DFT results

| crystal | space group | system | functional | result | measured |
|---|---|---|---|---|---|
| zinc-blende InSb | F-43m | - | PET-OMAD-S (machine-learned potential) | arithmetic mean of the Voigt and Reuss shear moduli 23.34 GPa; aggregate Young's modulus Y (VRH) 60.36 GPa; c11 69.50 GPa; c12 38.23 GPa; c44 30.53 GPa; maximum phonon frequency at Γ (simulation cell) 175.2 cm-1 | shear modulus = 22.1 GPa (isotropic average of measured elastic constants), Young's modulus = 61.9 GPa (zincblende, isotropic polycrystal average), C11 = 67.2 GPa (single crystal, 298 K, adiabatic), C12 = 36.7 GPa (zincblende, 298 K), C44 = 30 GPa (single crystal) |
| cubic YS | Fm-3m | on the lattice of YSe | PET-OMat-S (machine-learned potential) | arithmetic mean of the Voigt and Reuss shear moduli 18.57 GPa; aggregate Young's modulus Y (VRH) 49.47 GPa; c11 109.6 GPa; c12 18.70 GPa; c44 9.17 GPa; Hill-averaged Poisson ratio 0.332 | unstrained YS (Fm-3m): shear modulus = 48.88 GPa (single crystal, isotropic average of ultrasonic single-crystal elastic constants), Young's modulus = 125.5 GPa (single crystal, isotropic average of ultrasonic single-crystal elastic constants), C11 = 250 GPa, C12 = 20 GPa, C44 = 30 GPa; unstrained YS (NaCl type, Fm-3m): Poisson's ratio = 0.284 (polycrystal) |
| Hf2Co4SiGe | P4/mmm | 1 + 1 superlattice | MACE-MPA-0 (machine-learned potential) | arithmetic mean of the Voigt and Reuss shear moduli 71.62 GPa; aggregate Young's modulus Y (VRH) 190.4 GPa; c11 261.9 GPa; c12 136.2 GPa; c13 141.8 GPa; c33 312.6 GPa | - |
| chalcopyrite CuAlTe₂ | - | - | DFT (PBEsol) | arithmetic mean of the Voigt and Reuss shear moduli 25.35 GPa; aggregate Young's modulus Y (VRH) 66.34 GPa; c11 79.78 GPa; c12 46.28 GPa; c13 47.02 GPa; c33 79.03 GPa | - |
| vacancy-ordered double perovskite Cs₂SnI₆ | - | - | r2SCAN meta-GGA | arithmetic mean of the Voigt and Reuss shear moduli 5.44 GPa; aggregate Young's modulus Y (VRH) 13.85 GPa; c11 14.75 GPa; c12 7.87 GPa; c44 7.39 GPa | - |
| rhombohedral LiScS₂ | R-3m | +0.75% uniaxial strain along [1-100] | DFT (PBEsol) | arithmetic mean of the Voigt and Reuss shear moduli 39.58 GPa; aggregate Young's modulus Y (VRH) 96.92 GPa; strain energy per atom 0.358 meV per atom; applied uniaxial stress (σ > 0 for tension) 0.945 GPa; Hill-averaged Poisson ratio 0.224 | - |
| cubic K₂Te | Fm-3m | +1% biaxial strain in the (001) plane | DFT (PBEsol) | arithmetic mean of the Voigt and Reuss shear moduli 6.95 GPa; aggregate Young's modulus Y (VRH) 17.82 GPa; strain energy per atom 0.510 meV per atom; average in-plane normal stress (+ tensile, − compressive) 0.258 GPa; Hill-averaged Poisson ratio 0.283 | - |
| TlSe-type TlInTe2 | I4/mcm | - | PET-OMAD-S (machine-learned potential) | arithmetic mean of the Voigt and Reuss shear moduli 12.92 GPa; aggregate Young's modulus Y (VRH) 32.81 GPa; c11 34.25 GPa; c12 16.09 GPa; c13 15.61 GPa; c33 54.29 GPa | - |